Computed values

C$_{10}$H$_{8}$Br$_{2}$CdCl$_{2}$N$_{2}$ (space group P2$_{1}$/c) / HSE / calculated energy gap 4.67 eV
C$_{2}$INO (space group P-1), with the lattice vectors of C$_{2}$BrNO / rVV10 / calculated energy gap 1.33 eV
BeSnPAs (space group I2$_{1}$2$_{1}$2$_{1}$) / HSE / calculated energy gap 1.38 eV
Ba$_{2}$NpRuO$_{6}$ (space group Fm-3m) / HSE / calculated energy gap 0.93 eV
Ba2Ag2HfSe5 (space group C2/m) / DD-RSH-CAM with spin-orbit coupling / calculated energy gap 1.07 eV
Li$_{2}$TiTeO$_{6}$ (space group R3) / r2SCAN+D3(BJ)-ATM / calculated energy gap 3.40 eV; vs observed: Li2TiTeO6 (Pnn2): band gap = 3.67 eV
RbLiAg2Cl4 (space group I222) / HSE / calculated energy gap 2.91 eV
B3 silver(I) bromide / HSE / calculated energy gap 2.42 eV; vs observed: AgBr (Fm-3m): band gap = 2.5 eV (powder, UV-vis diffuse reflectance)
Ba$_{2}$Al$_{2}$Te$_{5}$ (space group C2/c) / r²SCAN / calculated energy gap 2.20 eV
BaCu$_{2}$SnS$_{4}$ (copper barium tin sulfide) (space group P3$_{1}$21) / r2SCAN0 / calculated energy gap 2.75 eV; vs observed: band gap = 1.96 eV (powder)
C2H9BKN (space group P21/c) / HSE / calculated energy gap 5.02 eV
K$_{3}$BiCd$_{2}$O$_{6}$ (space group C2/m) / r²SCAN / calculated energy gap 1.60 eV